Simulation summary

* NbTlOBr4 (C2): vdW-DF3-opt2 energy of exfoliation 16.4 meV/Å²
* Cd2SSe (R3m), ordered, space group R3m, 12% unlike pairs: DFT (PBEsol) (remark: doubtful: it includes the strain energy of another functional's geometry) energy relative to the R3m ordering with 25% unlike pairs -0.131 meV per atom
* TlRbSe2 (I4/mcm): HSE06 hybrid DFT calculated direct band gap 1.99 eV
* Ga2Mg2Li (P4/m): DFT (PBEsol) total magnetic moment per atom 0.00 μ_B/atom
* NiNaO2 (Pmmn): r2SCAN+rVV10 total magnetic moment per atom 0.00 μ_B/atom
* K2VO8P2 (P4bm): r2SCAN+U total magnetic moment per atom 0.00 μ_B/atom
* ScLaO3 (P-6m2): rev-vdW-DF2 harmonic mean of the directional hole effective masses 1.554 m_0
* ceria (CeO2) (Fm-3m), -1.5% biaxial strain in the (001) plane: DFT (PBEsol) frequency of the lowest Γ-point optical mode (negative values denote imaginary frequencies) 295.5 cm⁻¹
* Mg6PdCu2 (I4/mmm): r2SCAN meta-GGA density 3.97 g/cc, E_hull (compound itself excluded from the hull) 45 meV per atom, crystal binding energy relative to isolated atoms 2.66 eV per atom, density of states at the Fermi level 0.28 per eV per atom
* Bi2Tl4SrCs2 (I4/mmm): DFT (PBE) total magnetic moment per atom 0.00 μ_B/atom
* Tl2Pd3Ca (P6mm): r2SCAN meta-GGA electrical resistivity at 300 K 8.9 μΩ-cm
* PdMgF6 (R-3): DFT (PBEsol) calculated electronic band gap 1.89 eV
* rock-salt KBr (Fm-3m): DFT (PBEsol) (remark: without LO-TO splitting) highest Γ-point phonon frequency 115 cm⁻¹ [observed: KBr (Fm-3m): highest zone-centre phonon = 115 cm⁻¹ (film, far-infrared transmission)]
* beta-Sn (I41/amd): PET-OMat-S (machine-learned potential) energy difference ΔE relative to the diamond-type (A4) structure 29.17 meV per atom
* layered perovskite MgK2F4: r2SCAN meta-GGA density 2.898 g/cc, average distance from each atom to its closest neighbor 2.166 Å, cell parameter a 3.949 Å, lattice parameter c 13.12 Å, mean radius of the first coordination shell around the fluorine site 1.981 Å [observed: density = 2.88 g/cm³ (pycnometry), a = 3.955 Å (X-ray diffraction)]
* Sn2Hg2Ba (I4/mmm), wavelength: 800, thickness: 10: DFT (PBEsol) smallest principal value of ħω_p 3.76 eV, intermediate-to-maximum principal plasma frequency ratio 1, reflectance R at λ = 800 nm 57 %, plasmonic quality factor −ε1/ε2 at 800 nm 0.00, L* colour parameter 82, redness (a*) -1